Calculated properties

- Ir3LaSi2 [Imma, No. 74]: r2SCAN field gradient Vzz (La) 15.2 ×10²¹ V/m², field gradient's asymmetry (La) 0.13, quadrupole coupling size (La) 75.5 MHz, highest NQR line (La) 16.2 MHz, field gradient Vzz (Si) -2.77 ×10²¹ V/m², field gradient's asymmetry (Si) 0.87
- FeCo3Sc2 [P63/mmc, No. 194]: PBEsol elastic Debye temperature 407.4 K
- Mn6ScCa2Si6 [I4/mmm, No. 139]: r2SCAN net moment 0.00 μB/atom
- ThK2GeSeS3 [Pm, No. 6]: DD-r²SCANH+SOC theoretical smallest direct gap 3.160 eV
- Sn2BaTe3 [Pmc21, No. 26]: HSE06 theoretical band gap 0.92 eV
- InNbF6 [R-3m]: r2SCAN gap slope with pressure -366 meV/GPa, theoretical gap slope with log volume 6.94 eV, theoretical least direct gap slope with log volume 6.94 eV, hydrostatic bulk modulus 19.0 GPa
- SnCu2Y2 [Cmmm, No. 65]: r2SCAN permittivity at 633 nm (ε1) -1.3, permittivity at 633 nm (ε2) 12
- Cu3Pt12Fe [P4/mmm, No. 123]: r2SCAN log moment slope with log volume 0.74, hydrostatic bulk modulus 246 GPa
- MoTi2Sb(110) surface [P4/mmm, No. 123], slab thickness = 7.2 Å: HSE06 density of states within about 0.2 eV of the Fermi level 0.594 states/eV per atom
- InAu3Zr4 [P4/mmm, No. 123]: r2SCAN plasma frequency 4.75 eV, rms Fermi velocity 4.81 ×10⁵ m/s, resistivity times mean free path 11.3 ×10⁻¹⁶ Ω m², lowest plasma frequency 4.08 eV, highest plasma frequency 5.05 eV, resistivity times mean free path along best axis 10.1 ×10⁻¹⁶ Ω m²
- TcTl2F6 [P-3m1, No. 164]: r2SCAN mean electron mass 36.00 m_e
- Al3Ca2Si4 [Cmc21, No. 36]: r2SCAN electrons per atom (filled shells, Al 3p) 2.2, band centre from the Fermi level (filled shells, Al 3p) -4.24 eV, electrons per atom (filled shells, Si 3p) 3.0, band centre from the Fermi level (filled shells, Si 3p) -3.99 eV
- Zn3Rh4V [Pmmm, No. 47]: r²SCAN + SOC orbital moments (spins along c, V) 0.001 μB
- AlPtCu2 [I-4m2, No. 119]: r2SCAN elastic constant (C11) 224 GPa, elastic constant (C12) 151 GPa, elastic constant (C13) 171 GPa, elastic constant (C33) 224 GPa, elastic constant (C44) 81.0 GPa, elastic constant (C66) 88.9 GPa
- LaScAl2 [P4/mmm]: r²SCAN+SOC energy of formation -0.44 eV/atom
- Mg2Zn3STe4 [R3m], +1.5% biaxial strain in the (11-20) plane, other dimensions held: PBEsol energy relative to the unstrained cell 4.197 meV/atom, mean in-plane stress, positive in tension 1.564 GPa
- Ir3TiY2 [P4/mmm, No. 123]: PET-MAD-S 1.6 (machine-learned potential) bulk modulus 153 GPa
- Ir7Fe5 [Cmmm, No. 65]: r2SCAN energy of formation -0.06 eV/atom
- Ir4RhLa8 [R-3m, No. 166]: r2SCAN states at the Fermi level 0.71 per eV per atom
- Bi3AsSe2 [C2/c, No. 15]: r²SCAN+rVV10 volume 27.3 Å³/atom
- NiUS3 [Pnma]: r2SCAN states at the Fermi level 0.065 per eV per atom
- Ba2BiInSe5 [Cmc21]: PBEsol lattice constant a 4.301 Å, lattice constant b 18.996 Å, lattice constant c 13.063 Å; vs experimental value: a = 4.328, b = 19.117, c = 13.181 Å (293 K, diffraction, on the paper's own axes)
- V4HfO6 [Pnma, No. 62]: HSE06 theoretical least direct gap 3.43 eV, density 6.63 g/cm³, energy above competing phases 31 meV/atom
- Ga2PdY [Cmcm, No. 63]: r2SCAN nearest neighbours (Ga–Ga) 2.57 Å, nearest neighbours (Pd–Ga) 2.65 Å, nearest neighbours (Y–Pd) 2.93 Å
- AgScGe [P-62m, No. 189]: HSE06 + SOC undoped Seebeck coefficient (a, 300 K) -15 μV/K, undoped Seebeck coefficient (a, 600 K) 11 μV/K, undoped Seebeck coefficient (a, 900 K) 29 μV/K, undoped Seebeck coefficient (c, 300 K) -25 μV/K, undoped Seebeck coefficient (c, 600 K) -19 μV/K, undoped Seebeck coefficient (c, 900 K) -6 μV/K
- SnNb2O6 [C2/c], (001) surface, 11.1 Å film: HSE06 theoretical band gap 3.25 eV; vs experimental value: bulk SnNb2O6 (C2/c): optical gap 2.3 eV (powder, diffuse reflectance)
- ordered Al0.25In0.75O [Amm2, No. 38]: PBEsol (remark: doubtful) hole mass (harmonic mean over directions) 0.305 m_e
- Cu3NiSc2 [R-3m, No. 166]: r2SCAN resistivity times mean free path along worst axis 15.3 ×10⁻¹⁶ Ω m²
- Ga5Au2Mg5 [C2/m, No. 12]: r2SCAN states at the Fermi level per eV per atom of its element (Au 5d) 0.076, states at the Fermi level per eV per atom of its element (Ga 4s) 0.066, states at the Fermi level per eV per atom of its element (Ga 4p) 0.44
- Sr(SCN)2 (strontium thiocyanate) [C2/c, No. 15], vacant N site: HSE06 transition level above valence band (+1/0) 2.21 eV, transition level below conduction band (+1/0) 2.80 eV, transition level above valence band (0/-2) 3.54 eV, transition level below conduction band (0/-2) 1.47 eV, transition level above valence band (-2/-3) 4.79 eV, transition level below conduction band (-2/-3) 0.22 eV
- LiLuF4 (lithium lutetium fluoride) [I41/a, No. 88], C2/c before relaxation: HSE06@PBE theoretical band gap 10.29 eV; vs experimental value: band gap 10.4 eV (scheelite, single crystal)
- C7H5ONS [P21, No. 4]: r²SCAN+rVV10 mean Bader charge (C) 0.22 e, mean Bader charge (H) 0.16 e, mean Bader charge (O) -1.14 e, mean Bader charge (N) -1.32 e, mean Bader charge (S) 0.08 e